Computed values

cubic yttrium monosulphide [Fm-3m], at the lattice parameters of YSe by GGA-PBE -> bulk modulus K 51 GPa; vs measured: unstrained YS (Fm-3m): bulk modulus = 96.9 GPa (single crystal, sound velocity at 30 MHz)
half-Heusler yttrium platinum antimonide by PET-OMAD-S (machine-learned potential) -> bulk modulus K 105 GPa
cubic Ti3AlGe [Pm-3m] by PET-MAD-S 1.6 (machine-learned potential) -> bulk modulus K 93 GPa
L12 scandium trialuminide [Pm-3m], at 5 GPa by GGA-PBEsol -> bulk modulus K 112 GPa; vs measured: ScAl3 (L12 ordered cubic, Pm-3m) at ambient pressure: bulk modulus = 91.5 GPa (298 K)
orthorhombic Sc2ClF5 [Imm2] by r²SCAN+rVV10 -> bulk modulus K 31 GPa
chalcopyrite LiInTe2 [I-42d] by r²SCAN+rVV10 -> bulk modulus K 28 GPa
perovskite-type LaRh3B by GGA-PBEsol -> bulk modulus K 186 GPa
tetragonal Pd2CuSn [P4/mmm] by r²SCAN -> bulk modulus K 157 GPa
cubic CaTl3 [Pm-3m] by GGA-PBEsol -> bulk modulus K 40 GPa
trigonal Ti2NbCN2 [P3m1] by r²SCAN -> bulk modulus K 294 GPa
Hf4Si3GeS4 [I-42m] by GGA-PBEsol -> bulk modulus K 147 GPa
hexagonal CuBaAs [P-6m2] by GGA-PBEsol -> bulk modulus K 59 GPa
tetragonal In2AlP2Sb [I-4m2] by GGA-PBEsol -> bulk modulus K 62 GPa
tetragonal ZrWTi2C4 [I-4m2] by GGA-PBEsol -> bulk modulus K 290 GPa
epsilon-tungsten hemicarbide by r²SCAN -> bulk modulus K 354 GPa
cubic ordered RbBr0.25Cl0.75 [Pm-3m] by GGA-PBEsol -> bulk modulus K 16 GPa
hexagonal diamond elemental silicon [P63/mmc], (0001) plane strained biaxially by +1% by GGA-PBEsol -> bulk modulus K 87 GPa; vs measured: unstrained Si (diamond, Fd-3m): bulk modulus = 99 GPa
hexagonal LiBaBi [P63/mmc] by r²SCAN+rVV10 -> bulk modulus K 30 GPa
orthorhombic ordered Hf0.5Ti0.5B2 [Immm] by PET-OMAD-S (machine-learned potential) -> bulk modulus K 235 GPa
orthorhombic RuC2 [Pmmn] by GGA-PBEsol -> bulk modulus K 182 GPa
Ho2Zr2O7 pyrochlore by r²SCAN -> bulk modulus K 182 GPa
tetragonal TiTaW2 [P4mm] by PET-OMat-S (machine-learned potential) -> bulk modulus K 198 GPa
tetragonal IrRhAl2 [P4/mmm] by GGA-PBEsol -> bulk modulus K 230 GPa
rhombohedral AgAl3 [R-3m] by PET-OMAD-S (machine-learned potential) -> bulk modulus K 88 GPa
cubic beryllium telluride [F-43m] by GGA-PBEsol -> bulk modulus K 60 GPa; vs measured: bulk modulus = 66.8 GPa
B3 beryllium monosulfide by GGA-PBEsol -> bulk modulus K 97 GPa; vs measured: bulk modulus = 105 GPa
L12 LuPd3 by GGA-PBE -> bulk modulus K 134 GPa
YCd2 [P-3m1] by r²SCAN -> bulk modulus K 62 GPa
tetragonal lithium hexafluorotitanate [P42/mnm] by r²SCAN -> bulk modulus K 57 GPa
orthorhombic lanthanum nickel dicarbide [Cmcm] by r²SCAN -> bulk modulus K 143 GPa
Ta2CoOsIr4 [P4/mmm] by r²SCAN -> bulk modulus K 318 GPa
B1 lanthanum monotelluride by DFT-LDA -> bulk modulus K 66 GPa; vs measured: bulk modulus = 60.6 GPa